Computed values

formula  symmetry  case  expt.  functional  remark  result
CdAl2GeN4  Cmc21  -  -  DFT (r2SCAN)  -  density 5.23 g/cm³; energy above competing phases 79 meV/atom; cohesive energy 4.70 eV/atom
Pb2MgS2Se  P-3m1  -  -  DFT (LDA)  -  formation energy -0.84 eV per atom
WMoSeTeS2  P3m1  -  -  DFT (PBE)  -  calculated band gap 0.61 eV
BaHgTiSe4  I-4  -  -  hybrid DFT (HSE06)  -  calculated least direct gap 1.13 eV
alpha-GeTe  -  -  GeTe (Fm-3m): volume = 27.27 Å³/atom (diffraction)  optB88-vdW  -  volume 28.4 Å³ per atom
TaVC2  R3m  -  -  DFT (PBEsol)  -  lowest optical phonon at the zone centre (negative if imaginary) 118.3 cm⁻¹; resistivity from phonons at 300 K (in the basal plane) 28.05 μΩ cm; resistivity from phonons at 300 K (along c) 40.34 μΩ cm; electron-phonon coupling constant λ 0.555; electrons' mean free path at 300 K 4.054 nm
PtMoSi  P-62m  at 3 GPa  -  revPBE+SOC  -  density of states within about 0.2 eV of the Fermi level 0.585 states/eV per atom
BiUO4  R-3m  -  -  hybrid DFT (HSE06)  -  calculated least direct gap 2.57 eV
ArCuSe  P4/nmm  -  -  r2SCAN+D4  -  density 3.89 g/cm³; states at Fermi level 0.39 per eV per atom
Sn5I12  P312  -  -  r2SCAN+rVV10  -  magnetic moment 0.00 μB per atom
Tl2SiCl6  Fm-3m  temperature: 600, doping: 21  -  scattering in proportion to the density of states in r2SCAN  -  Seebeck coefficient with 10²¹ holes per cm³ at 600 K, with scattering in proportion to the density of states 47 μV/K
Bi(IO3)3  R-3  -  -  r2SCAN+rVV10  -  calculated band gap 3.34 eV
SiC  P3m1  uniaxial strain ε = -2% along [1-100]  -  PET-OMAD-S (machine-learned potential)  -  energy relative to the unstrained cell 5.589 meV/atom; uniaxial stress, positive in tension -8.360 GPa
TiI2F2  R3  -  -  r2SCAN+rVV10  -  formation energy -2.27 eV per atom
CsAlMo2O8  P-3  -  -  DFT (r2SCAN)  -  density 3.75 g/cm³; cohesive energy 5.64 eV/atom
GaAlN2  P3m1  -  -  optB88-vdW  -  hole mass (harmonic mean over directions) 0.616 m_e
Nb2AsP3  Cm  -  -  DFT (LDA)  -  calculated band gap 0.00 eV
mitrofanovite Pt3Te4  -  Cl substituting for Te (Cl_{Te}) (site 2 of 2), 1-in-16 replacement  -  PBE+D3(BJ)  -  substitution energy 0.46 eV
K2Co(SeO3)2  R-3m  -  -  r2SCAN+U  -  density 3.98 g/cm³
BaFeO3  R3m  -  volume = 13.08 Å³/atom (293 K, diffraction)  DFT (r2SCAN)  -  volume 13.0 Å³ per atom
K3BO3  P63/m  -  -  DFT (PBE)  -  density 1.72 g/cm³; energy above competing phases -79 meV/atom; cohesive energy 4.52 eV/atom
VFe2Ga  Fm-3m  -  -  DFT (PBEsol)  -  calculated band gap 0.00 eV
orthorhombic As  -  isolated sheet, 2-layer  -  r2SCAN+D3(BJ)  -  cleavage energy 0.48 J/m²
ScGaAl2N4  I-4  -  -  DFT (PBEsol)  -  hole mass (harmonic mean over directions) 2.327 m_e; shear modulus (Hill average) 77.84 GPa; Young's modulus (Hill average) 204.2 GPa; elastic constant C11 244.8 GPa; elastic constant C12 150.3 GPa
ZnFeCo2  P4/mmm  -  -  SevenNet-0 (machine-learned potential)  -  volume 11.6 Å³ per atom
CrN2  Fd-3m  -  -  DFT (r2SCAN)  the magnetic order is undecided  largest atomic moment 0.16 μB; magnetisation 0.00 T; size of the spin polarisation at Fermi level 55 %; lead of parallel spins over the best other order 3.5 meV per magnetic atom
CoIrB2  Pmc21  -  -  DFT (r2SCAN)  the magnetic order is undecided  magnetic moment 0.00 μB per atom
Si2N2O  Cmc21  at 12 GPa  -  PET-OMAD-S (machine-learned potential)  without LO-TO splitting  highest zone-center phonon 1057 cm⁻¹
TbFe2H2  I-4  -  -  DFT (PBE)  -  formation energy -0.15 eV per atom
Tl3Mg2F7  I4/mmm  -  -  DFT (r2SCAN)  -  density 7.24 g/cm³; energy above competing phases 0 meV/atom; cohesive energy 4.19 eV/atom
CsCl-type YZn  -  -  -  DFT (PBEsol)  without LO-TO splitting  highest zone-center phonon 148 cm⁻¹
In4As2Se3  Imm2  -  -  r2SCANh  -  calculated least direct gap 1.01 eV; density 5.24 g/cm³